Task: estimate the DFT (PBEsol) result for monoclinic PbSi$_{2}$ [P2/m] (remark: without LO-TO splitting).
Answer: highest zone-center phonon frequency 442 cm-1

Q: What does rVV10 give for orthorhombic ordered TiS$_{1.5}$Te$_{0.5}$ [Pmn2$_{1}$]?
A: The density of states within about 0.4 eV of the Fermi level is 0.429 states/eV per atom, the shear modulus (Hill average) is 13.84 GPa, the Young's modulus (Hill average) is 36.40 GPa and the Poisson's ratio (Hill average) is 0.315.

Q: What does DFT (r2SCAN) give for rhombohedral AuLiF$_{6}$ [R$\bar{3}$] (at 300 K)?
A: The frequency below which heat is carried in 100 nm grains (50%) is 49 cm-1 and the frequency below which heat is carried in 100 nm grains (90%) is 219 cm-1.

Task: estimate the r2SCAN+rVV10 result for orthorhombic LaPb$_{6}$O$_{7}$Br [Cmcm].
Answer: bulk over shear modulus 1.83, longitudinal sound speed 2.53 km/s, transverse sound speed 1.42 km/s, mean sound speed 1.58 km/s, Debye temperature 171 K and minimum lattice thermal conductivity 0.40 W/(m K)

Q: What does TM give for L12 SnPd$_{3}$?
A: The volume is 15.8 Å³/atom.
As measured, SnPd3 (Pm-3m) has a volume of 15.71 Å³/atom (diffraction).

Task: estimate the hybrid DFT (HSE06) result for a H interstitial defect in rhombohedral ErKO$_{2}$ [R$\bar{3}$m] (remark: 4f levels left out).
Answer: transition level above valence band (+1/-1) 3.77 eV and transition level below conduction band (+1/-1) 1.87 eV

Task: estimate the DFT (r2SCAN) result for monoclinic ordered NbAs$_{0.5}$P$_{0.5}$ [Cm] (+1.5% uniaxial strain along [001]).
Answer: density of states within about 0.4 eV of the Fermi level 0.253 states/eV per atom, energy relative to the unstrained cell 2.640 meV/atom and uniaxial stress, positive in tension 3.352 GPa

Q: What does an optimally tuned hybrid (PBE-based) give for RbYZnTe3 [Cmcm]?
A: The tuned share of exact exchange at short range is 38.4 % and the spread of the Wannier function that it's tuned on is 3.08 Å².